At the DFT-r2SCAN level, La$_{2}$Rh$_{4}$Sn$_{3}$Sb (P-4m2, No. 115) shows a number of electrons in occupied 5s states per Sn atom of 1.3, a DOS-weighted average of E − E$_{F}$ over occupied Sn 5s states of -7.94 eV, a number of electrons in occupied 5p states per Sn atom of 2.6, a DOS-weighted average of E − E$_{F}$ over occupied Sn 5p states of -3.07 eV, a number of electrons in occupied 5s states per Sb atom of 1.5 and a DOS-weighted average of E − E$_{F}$ over occupied Sb 5s states of -10.24 eV.
According to DFT-r2SCAN, the (211) face of LiScAg$_{2}$ (Fm-3m, No. 225) has an E$_{vac}$ − E$_{F}$ of 3.3 eV.
According to DFT-r2SCAN, a substitutionally disordered alloy of Ni$_{0.5}$Ir$_{0.5}$Ge (Pnma, No. 62) has a mixing energy of -25.4 meV/atom, a regular solution parameter Ω of -0.204 eV per shared site, a volumetric mass density of 11.3 g/cm³ and a (V − V$_{Vegard}$)/V$_{Vegard}$ of 0.9 %.
According to DFT-r2SCAN, Pd$_{9}$Au$_{2}$Bi (P4/mmm, No. 123) has a resistivity × MFP, worst axis of 19.0 ×10⁻¹⁶ Ω m².
According to DFT-HSE06, YAgOTe (R-3m, No. 166) has a computed bandgap of 0.8 eV.
At the r²SCAN + SOC level, NbMnPd$_{6}$ (P4/mmm, No. 123) shows a spin magnetization of 0.45 T.
At the DFT-r2SCAN level, CaMg5Se6 (C2/m) shows a c$_{V}$(298 K) of 0.445 J/(g K).
At the DFT-r2SCAN level, Y$_{2}$CoIr$_{3}$ (R-3m, No. 166) shows an electric field gradient V$_{zz}$ at Y of 0.19 ×10²¹ V/m², an electric field gradient V$_{zz}$ at Co of -5.19 ×10²¹ V/m², a Co quadrupolar coupling magnitude of 52.7 MHz and a highest Co NQR frequency of 11.2 MHz.
At the r²SCAN+rVV10 level, NbAsO$_{4}$ (P2$_{1}$/c, No. 14) (without spin polarization) shows an average volume per atom of 14 Å³ per atom.
According to DFT-HSE06, KLiMnCl6 (P312) has a formation energy per atom of -1.4 eV per atom.
According to DFT-r2SCAN, the (103) surface of Ba3Bi2O7 (I4/mmm) (ending in half a plane of O over Ba) has an E$_{vac}$ − E$_{F}$ of 2.5 eV.
At the DFT-r2SCAN level, TiCuAl (Immm, No. 71) shows a density of states within about 0.2 eV of the Fermi energy of 0.894 states/eV per atom, an intraband plasma frequency ω$_{p}$ (isotropic average) of 4.028 eV and a direction-averaged ρλ of 10.19 10⁻¹⁶ Ω m².
According to DFT-r2SCAN, the (102) surface of CuBeTiPN4 (I-4) (remark: may be polar) has a surface energy γ of 2.0 J/m2.
At the DFT-r2SCAN level, the (110) face of Y$_{3}$Al$_{5}$O$_{12}$ garnet (outermost layer half a plane of Al, subsurface O) shows a surface energy γ of 2.2 J/m2.
At the r²SCAN+rVV10 level, the LiI (100)/ScAuSn (100) interface shows a W$_{sep}$ of 0.38 J/m2, a closest atomic contact across the interface of 2.76 Å and an interface dipole potential step ΔV of -0.86 eV.
According to a dielectric-dependent hybrid + SOC, β-AlIn0.5Ga0.5O3/β-In0.5Ga1.5O3 on β-In0.5Ga1.5O3(001) has a conduction band lineup (β-In$_{0.5}$Ga$_{1.5}$O$_{3}$ measured from β-AlIn$_{0.5}$Ga$_{0.5}$O$_{3}$) of -0.373 eV, a computed energy gap of β-AlIn$_{0.5}$Ga$_{0.5}$O$_{3}$ of 4.989 eV and a computed energy gap of β-In$_{0.5}$Ga$_{1.5}$O$_{3}$ of 4.404 eV.
At the HSEsol level, Na3Li(SO4)2·6H2O (R3c) shows a computed bandgap of 7.2 eV.
According to DFT-r2SCAN, SrMnOSe (P2$_{1}$/m, No. 11) has a computed lowest direct bandgap of 2.05 eV.
According to r²SCAN with HSE06 band edges, N incorporated on the O sublattice in Bi$_{2}$(SeO$_{3}$)$_{2}$(SeO$_{4}$) (C2/c, No. 15) (8f lattice site located at 0.21, 0.4, 0.02) has a full width at half maximum of the emission band at 300 K for electron capture at charge 0 of 0.66 eV.
According to DFT-HSE06, SrSi4O9 (Ima2) has a smallest vertical energy difference, up to 5 eV, between the electron band and the next band near the conduction band edge in HSE06 of 0.93 eV.
At the DFT-r2SCAN level, Ta$_{5}$FeRu$_{4}$ (P4/mmm, No. 123) shows a minimum tantalum–iron bond distance d$_{min}$ of 2.65 Å and a minimum tantalum–ruthenium bond distance d$_{min}$ of 2.66 Å.
According to MS-PBEl, the (11-20) surface of LaYS2 (R-3m) (7.9 Å film) has a computed bandgap of 0.0 eV.
According to DFT-HSE06, CaMgSi$_{2}$P$_{4}$ (I-4, No. 82) has a computed bandgap of 1.7 eV.
At the DFT-r2SCAN level, Rb$_{4}$AgZn$_{3}$F$_{12}$ (Im-3m, No. 229) shows an EFG asymmetry parameter η at the Zn site of 0.00, a Zn quadrupolar coupling magnitude of 7.41 MHz and a highest Zn NQR frequency of 2.22 MHz.
According to DFT-r2SCAN, DyH$_{3}$ (P-3c1, No. 165) has an interband imaginary permittivity ε″ at 0.5 eV of 0.00, an interband imaginary permittivity ε″ at 0.75 eV of 0.00, an interband imaginary permittivity ε″ at 1 eV of 0.00, an interband imaginary permittivity ε″ at 1.25 eV of 0.00, an interband imaginary permittivity ε″ at 1.5 eV of 0.01 and an interband imaginary permittivity ε″ at 2 eV of 0.64.
At the SevenNet-0 (machine-learned potential) level, CsH$_{3}$Zn$_{2}$S$_{2}$O$_{10}$ (C2/m, No. 12) (remark: without LO-TO splitting) shows a maximum zone-center phonon frequency (no LO-TO splitting) of 3716 cm-1.
According to revTPSS, B20 FeGe (P213) has an average volume per atom of 12 Å³ per atom. In experiments on FeGe (P213), the volume is 12.89 Å³/atom (diffraction).
According to DFT-r2SCAN, ScZr2Rh2 (Cmcm) has an electric field gradient V$_{zz}$ at Sc of -0.76 ×10²¹ V/m², an EFG asymmetry parameter η at the Sc site of 0.44, a Sc quadrupolar coupling magnitude of 4.05 MHz and a highest Sc NQR frequency of 0.850 MHz.
According to DFT-r2SCAN, Mg$_{4}$Au$_{2}$Ge (R-3m, No. 166) has an average volume per atom of 20 Å³ per atom.
At the r²SCAN+rVV10 level, MnAl2Te4 (I-42m) shows a √⟨u_c²⟩ of Mn at 298 K of 0.121 Å, a root-mean-square displacement of manganese perpendicular to the c axis at 298 K of 0.133 Å, a √⟨u_c²⟩ of Al at 298 K of 0.122 Å, a root-mean-square displacement of aluminum perpendicular to the c axis at 298 K of 0.114 Å, a √⟨u_c²⟩ of Te at 298 K of 0.116 Å and a root-mean-square displacement of tellurium perpendicular to the c axis at 298 K of 0.116 Å.
According to HSEsol, In incorporated on the Mg sublattice in MgY$_{3}$Zn$_{4}$ (R-3m, No. 166) (1 out of 4) has a density of states within about 0.4 eV of the Fermi energy of 0.466 states/eV per atom.
At the DFT-HSE06 level, C$_{15}$H$_{14}$F$_{2}$N$_{2}$O (P2$_{1}$2$_{1}$2, No. 18) shows a computed bandgap of 4.7 eV.